Computed values

At the HSE06 level, Ag2HgSiS4 in I-42m shows a calculated min. direct gap of 1.70 eV, a calculated band gap with SOC of 1.53 eV and a calculated lowest direct bandgap including spin-orbit interaction of 1.68 eV. At the HSE06+D3 level, Cd(OH)Cl in P6_3mc shows a calculated min. direct gap of 4.09 eV, a ρ of 4.68 g/cc and an E_hull (compound itself excluded from the hull) of -33 meV/atom. According to HSE06, RbNaPtS2 in Cmc2_1 has a calculated min. direct gap of 2.93 eV, a calculated band gap with SOC of 2.28 eV and a calculated lowest direct bandgap including spin-orbit interaction of 2.86 eV. At the HSE06 level, CuGaTeS in I212121 shows a calculated min. direct gap of 1.32 eV, a calculated band gap with SOC of 1.18 eV and a calculated lowest direct bandgap including spin-orbit interaction of 1.18 eV. At the HSE06 level, Ag4WO5 in I-4 shows a calculated min. direct gap of 2.39 eV, a calculated band gap with SOC of 2.29 eV, a ρ of 6.15 g/cc and an E_hull (compound itself excluded from the hull) of 17 meV/atom. At the HSE06 level, CaY2Te4 in Cmcm shows a calculated min. direct gap of 1.51 eV, a calculated band gap with SOC of 0.78 eV and a calculated lowest direct bandgap including spin-orbit interaction of 1.34 eV. At the HSE06 level, PbMnPtO6 in P-31c shows a calculated min. direct gap of 1.16 eV and a calculated band gap with SOC of 1.06 eV. According to GW (G0W0@r2SCAN), AgAsSe3F6 in C2/m has a calculated min. direct gap of 3.55 eV, a QP renormalization factor Z_VBM of 0.78, a quasiparticle weight at the conduction band minimum of 0.79, a calculated band gap with SOC of 3.50 eV and a calculated lowest direct bandgap including spin-orbit interaction of 3.53 eV. At the HSE06 level, Na3AlTe3 in P2_1/c shows a calculated min. direct gap of 2.99 eV, a calculated band gap with SOC of 2.76 eV and a calculated lowest direct bandgap including spin-orbit interaction of 2.89 eV. At the r2SCAN+rVV10 level, TaIrSe4 in Pmn2_1 shows a calculated min. direct gap of 0.37 eV and a calculated band gap with SOC of 0.29 eV. According to r2SCAN+rVV10, ordered CsBr0.75Cl0.25 in Cmmm has a calculated min. direct gap of 4.94 eV. According to HSE06, Fr2PuO3 in Cmc2_1 has a calculated min. direct gap of 3.16 eV. According to HSE06, Y3In3Sb2O14 in C2/m has a calculated min. direct gap of 3.72 eV. At the r2SCAN level, BaNi2S4 in P2_1/m shows a calculated min. direct gap of 0.86 eV. At the HSE06 level, K2ThCl6 in P2_1/c shows a calculated min. direct gap of 6.60 eV, a calculated band gap with SOC of 6.55 eV and a calculated lowest direct bandgap including spin-orbit interaction of 6.57 eV. At the r2SCAN+rVV10 level, NaIn2I3 in Immm shows a calculated min. direct gap of 2.03 eV and a calculated band gap with SOC of 1.59 eV. According to HSE06, Bi2MnSe4 in Fd-3m has a calculated min. direct gap of 2.24 eV and a calculated band gap with SOC of 1.37 eV. At the HSE06+D3 level, NiPS3 in C2/m (remark: D3 may have made this false) shows a calculated min. direct gap of 2.97 eV. In the lab, it shows an optical gap of 1.6 eV (monoclinic). At the GW (G0W0@r2SCAN) level, Li2CaSiO4 in I-42m shows a calculated min. direct gap of 9.10 eV, a QP renormalization factor Z_VBM of 0.80 and a quasiparticle weight at the conduction band minimum of 0.86. At the HSE06 level, InS in Pnnm shows a calculated min. direct gap of 2.55 eV and a calculated band gap with SOC of 2.20 eV. In experiments on it, the smallest direct gap is 2.58 eV (orthorhombic, single crystal, 10 K, optical absorption) and the band gap is 1.9 eV (single crystal, 300 K, optical measurements). At the HSE06 level, RbYGeSe3 in P2_1/m shows a calculated min. direct gap of 1.59 eV and a calculated band gap with SOC of 1.51 eV. At the HSE06 level, K2MgNpSe4 in P2/m shows a calculated min. direct gap of 2.38 eV. According to HSE06, In2(CN2)3 in C2 has a calculated min. direct gap of 2.13 eV. At the HSE06 level, Nd2Zr2O7 in Fd-3m (remark: 4f levels left out) shows a calculated min. direct gap of 5.24 eV. At the r2SCAN+rVV10 level, C12H6N4 in P-1 shows a calculated min. direct gap of 2.88 eV. According to HSE06, CuGeSbTeSe2 in R3m has a calculated min. direct gap of 0.69 eV, a calculated band gap with SOC of 0.29 eV, a ρ of 6.03 g/cc and an E_hull (compound itself excluded from the hull) of 109 meV/atom. At the HSE06 level, RbRhF4 in I4/mcm shows a calculated min. direct gap of 2.76 eV and a calculated band gap with SOC of 2.69 eV. At the HSE06 level, TlLu(SeO4)2 in P-3m1 shows a calculated min. direct gap of 6.01 eV, a calculated band gap with SOC of 5.51 eV and a calculated lowest direct bandgap including spin-orbit interaction of 5.93 eV. At the HSE06 level, YBi3O4Cl4 in Pmm2 shows a calculated min. direct gap of 3.82 eV, a calculated band gap with SOC of 3.37 eV and a calculated lowest direct bandgap including spin-orbit interaction of 3.37 eV. According to HSE06, CaAlGeN3 in Cc has a calculated min. direct gap of 4.68 eV. At the HSE06 level, C8H9BCuF6N4 in P4/nbm shows a calculated min. direct gap of 3.97 eV. At the HSE06 level, Sn2O3 in R-3 shows a calculated min. direct gap of 3.50 eV and a calculated band gap with SOC of 3.20 eV.